Crystal  Symmetry  Case  Method  Remark  Result  lab value
Cr1 Ge1 Ru2  Fm-3m, no. 225  absolute temperature 300 K  r²SCAN  -  lattice thermal conductivity 26 W/(m K); isotopically pure lattice thermal conductivity 34 W/(m K); lattice thermal conductivity in 100 nm grains 19 W/(m K); lattice thermal diffusivity 9.1 mm²/s; isochoric heat capacity 2.86 MJ/(m³ K); heat capacity weighted anharmonic linewidth percent of frequency 0.29  -
Cd2 Mg1 S1 Te3 Zn1  Cm, no. 8  -  HSE  -  computed band gap 1.4 eV  -
Ba1 N6  P21/m, no. 11  -  r2SCAN0  -  formation energy -0.2 eV per atom  formation enthalpy -22.26 kJ/mol, or -0.03296 eV/atom (thermochemical measurement)
C9H8BrNS  P-1, no. 2  -  rVV10  doubtful  hole mass (harmonic mean over directions) 2.823 m_e  -
La1 N2 Ta1  Pnma, no. 62  -  r²SCAN  -  states at the Fermi level per eV per atom of its element (La 5d) 0.24; states at the Fermi level per eV per atom of its element (La 4f) 0.087; states at the Fermi level per eV per atom of its element (Ta 5d) 0.56; states at the Fermi level per eV per atom of its element (N 2p) 0.093  -
Au1 Nb3  P4/mmm, no. 123  -  r²SCAN  -  absorption of a small sphere in water (400 to 700 nm) 12 μm²/μm³; absorption of a small sphere in water (700 to 1350 nm) 3.7 μm²/μm³  -
Yb8Cl17  C2/c  -  r²SCAN  -  states at the Fermi level per eV per atom of its element (Yb 5d) 0.007; states at the Fermi level per eV per atom of its element (Yb 4f) 2.84; states at the Fermi level per eV per atom of its element (Cl 3p) 0.010  -
Nb2CuSi2  P4/mbm  (211) surface  r²SCAN  -  surface energy 1.8 J/m²  -
La10Ga3Sb3  P-62m  -  r²SCAN  -  net spin moment (with spin-orbit coupling) 5.25 μB per formula unit  -
Hf1 O2  Pca21, no. 29  complex of a Mg substitutional on Hf and a Sr substitutional on Hf  PBE0  the host may rearrange around Mg_Hf–Sr_Hf(-2)  transition level above valence band (-2/-4) 2.47 eV  -
Co5 V1  Cmmm, no. 65  -  HSE  -  computed band gap 0.0 eV  -
F1 Li1 Mg2 N3 Ta1  Amm2, no. 38  -  r²SCAN  -  computed least direct gap 1.55 eV  -
O1 V1  Pmmn, no. 59  absolute temperature 300 K  r2SCAN+U  -  lattice thermal conductivity (a) 74 W/(m K); lattice thermal conductivity (b) 59 W/(m K); lattice thermal conductivity (c) 55 W/(m K)  -
InBi  P4/nmm  -  r²SCAN  -  formation energy 0.0 eV per atom  -
ordered Hg0.5Cd0.5S  P-4m2, no. 115  -  r2SCAN+rVV10  -  bulk modulus 62 GPa  -
Al1 In1 Na2 S4  I-4, no. 82  -  HSE  -  computed smallest direct gap 3.848 eV; hole mass (harmonic mean over directions) 0.806 m_e  -
Te4 V1 W1  P-6m2, no. 187  -  optB86b-vdW  -  formation energy -0.2 eV per atom  -
MnFeSi2  P4/mmm  -  r²SCAN  -  Curie temperature 258 K; mean field temperature 339 K; Curie Weiss temperature 339 K; magnon bandwidth 381 meV  -
Al1 Ga2 V1  I-4m2, no. 119  -  r²SCAN  -  electrons per atom (filled shells, V 3d) 4.2; band centre from the Fermi level (filled shells, V 3d) -1.68 eV; electrons per atom (filled shells, Ga 4s) 1.0; band centre from the Fermi level (filled shells, Ga 4s) -6.89 eV; electrons per atom (filled shells, Ga 4p) 2.2; band centre from the Fermi level (filled shells, Ga 4p) -4.39 eV  -
Br6 Li1 Na1 Sn2  R3, no. 146  -  r2SCAN+rVV10  -  electron effective mass 1.10 electron masses  -
F6 K2 Zr1  Cmcm, no. 63  -  r²SCAN  -  gap slope with pressure 19.0 meV/GPa; computed gap slope with log volume -0.89 eV; computed least direct gap slope with log volume -0.97 eV; hydrostatic bulk modulus 46.7 GPa  -
Ag1 Au1 Ba1 Pd1  R3m, no. 160  -  r²SCAN  -  mean Bader charge (Ba) 1.33 e; mean Bader charge (Pd) -0.51 e; mean Bader charge (Ag) -0.13 e; mean Bader charge (Au) -0.69 e  -
Al1 Hf1 Zr6  P4/mmm, no. 123  -  r²SCAN  -  plasma frequency 3.17 eV; rms Fermi velocity 2.69 ×10⁵ m/s; resistivity times mean free path 14.4 ×10⁻¹⁶ Ω m²; lowest plasma frequency 2.61 eV; highest plasma frequency 3.41 eV; resistivity times mean free path along best axis 12.7 ×10⁻¹⁶ Ω m²  -
Ca2ZrO4  Pbam  Ca on Zr's site  r2SCAN with HSE06 band edges  further charges may be stable  zero phonon line (electron capture at charge -1) 3.75 eV; relaxation energy (electron capture at charge -1) 0.89 eV; mean phonon energy (electron capture at charge -1) 56 meV; lower bound on the Huang Rhys factor (electron capture at charge -1) 15.9; classical barrier to nonradiative capture (electron capture at charge -1) 2.32 eV; emission peak if radiative (electron capture at charge -1) 2.87 eV  -
Al2 C1 Y6  Fm-3m, no. 225  -  r²SCAN  metallic, and in good metals electrons carry most of the heat  electronic thermal conductivity by Wiedemann Franz at 300 K 9.2 W/(m K); bulk over shear modulus 1.35; longitudinal sound speed 5.29 km/s; transverse sound speed 3.23 km/s; mean sound speed 3.57 km/s; Debye temperature 361 K; minimum lattice thermal conductivity 0.76 W/(m K)  -
Ta2Mn3Ru  P63/mmc  99Ru Mössbauer spectrum  r²SCAN  -  isomer shift against Ru metal (Ru) 0.22 mm/s; quadrupole coupling (Ru) -0.11 mm/s; field gradient Vzz (Ru) -1.44 ×10²¹ V/m²; field gradient's asymmetry (Ru) 0.17  -
Tl2IrBr2F4  C2/m  -  r2SCAN+rVV10  -  volume 21 Å³ per atom  -
In1 O6 Sb1 Zn2  R3, no. 146  -  r²SCAN  -  highest phonon frequency 708 cm-1; highest longitudinal phonon frequency at gamma 706 cm-1; mean phonon frequency 344 cm-1; Debye temperature of the mean phonon frequency 659 K; widest phonon gap 24 cm-1; zero point energy 63.9 meV/atom  -
Au1 Cl4 K5  C2/m, no. 12  -  PET-OMAD-S+D3(BJ) (machine-learned potential)  without LO-TO splitting  highest zone-center phonon 169 cm⁻¹  -
Ce1 Co2 Ge2  I4/mmm, no. 139  (105)-oriented surface  r²SCAN  -  surface energy 1.4 J/m²  -
As4 Hf1 Ni3 Pd1 Ti1 Zr1  Pm, no. 6  -  r²SCAN  -  states at the Fermi level per eV per atom of its element (Hf 5d) 0.18; states at the Fermi level per eV per atom of its element (Zr 4d) 0.19; states at the Fermi level per eV per atom of its element (Ti 3d) 0.34; states at the Fermi level per eV per atom of its element (Ni 3d) 0.15; states at the Fermi level per eV per atom of its element (Pd 4d) 0.062; states at the Fermi level per eV per atom of its element (As 4s) 0.004  -
C4H6N2O7SSr  P-1, no. 2  -  r2SCAN+rVV10  -  elastic constant (C45) -0.9 GPa; elastic constant (C46) 1.8 GPa; elastic constant (C56) -0.3 GPa  -